Calculations on delta-NW (+0.75% uniaxial strain along [11-20]) with DFT (PBE) yield a lowest optical phonon at the zone centre (negative if imaginary) of 446.2 cm⁻¹. Calculations on hexagonal Al3Pt (space group No. 187) with DFT (PBEsol) yield a density of 7.332 g/cm³, a mean distance to the nearest neighbour of 2.653 Å, a lattice constant a of 2.919 Å, a lattice constant c of 8.470 Å and a mean distance from the Pt site to its 12 nearest neighbours of 2.759 Å. Calculations on trigonal C3TaTi2 (space group No. 164) with DFT (PBEsol) yield a resistivity from phonons at 300 K (in the basal plane) of 16.12 μΩ cm, a resistivity from phonons at 300 K (along c) of 14.23 μΩ cm, an electron-phonon coupling constant λ of 0.409 and an electrons' mean free path at 300 K of 8.396 nm. With DFT (PBEsol), we obtain for Mg3Sb2 (space group P-3m1) a lowest optical phonon at the zone centre (negative if imaginary) of 75.15 cm⁻¹, a mean lattice thermal conductivity at 300 K of 1.708 W/(m K), a lattice thermal conductivity across the c axis at 300 K of 1.669 W/(m K), a lattice thermal conductivity along the c axis at 300 K of 1.786 W/(m K) and a mean lattice thermal conductivity at 300 K with a single isotope of each element of 1.717 W/(m K). When it is measured, the thermal conductivity is 1.4 W/(m K) (300 K, lattice part, p-type, approximate) and the thermal conductivity is 1.55 W/(m K) (single crystal, in the basal plane, steady state below 300 K). Calculations on tetragonal ordered Cs0.5Na0.5H (space group No. 129) with r2SCAN meta-GGA yield a net moment of 0.0 μB per atom. With r2SCAN meta-GGA, we obtain for hcp Zn (at 4 GPa) a density of states within about 0.2 eV of the Fermi level of 0.176 states/eV per atom and a mean Fermi velocity of 15.46 10⁵ m/s. With r²SCAN+rVV10, we obtain for orthorhombic BeFH (space group No. 39) a density of 1.61 g/cm³ and a cohesive energy of 4.13 eV/atom. With r2SCAN meta-GGA, we obtain for triclinic HfLu2O5 (space group No. 2) a density of 9.81 g/cm³ and a cohesive energy of 7.49 eV/atom. With DFT (PBE), we obtain for trigonal CMoTi (space group No. 156) an energy of formation of -0.5 eV per atom. Calculations on CoRu2Ga3Ge2 (space group P-1) with DFT (PBE) yield a net moment of 0.0 μB per atom. With r2SCAN meta-GGA, we obtain for tetragonal Hf2LaO6Rb (space group No. 121) an energy of formation of -3.5 eV per atom. Calculations on rhombohedral F3NRb2Sr2 (space group No. 166) (start: HSE06) with GW (G0W0 from HSE06) yield a theoretical band gap of 3.1 eV. With r²SCAN+rVV10, we obtain for trigonal ClMn (space group No. 164) a volume of 21 Å³ per atom. Calculations on tetragonal LaPtSi (space group No. 109) with PBEsol with the coupling to phonons yield a Sommerfeld coefficient γ of 8.53 mJ/(mol K²). With r²SCAN+rVV10, we obtain for trigonal H2O2Pb (space group No. 157) a volume of 12 Å³ per atom. With r2SCAN meta-GGA, we obtain for SrPd3 (space group Pm-3m) a share of sunlight that a flat surface absorbs of 51 %, a plasmonic quality −ε1/ε2 at 633 nm of 0.09, a reflectance at 633 nm of 57 %, a transmittance of daylight through a film 10 nm thick of 32 %, a contrast of the reflectance between polarisations at 633 nm of 0 points and a ratio of the second-greatest to the greatest of the three principal plasma energies of 1.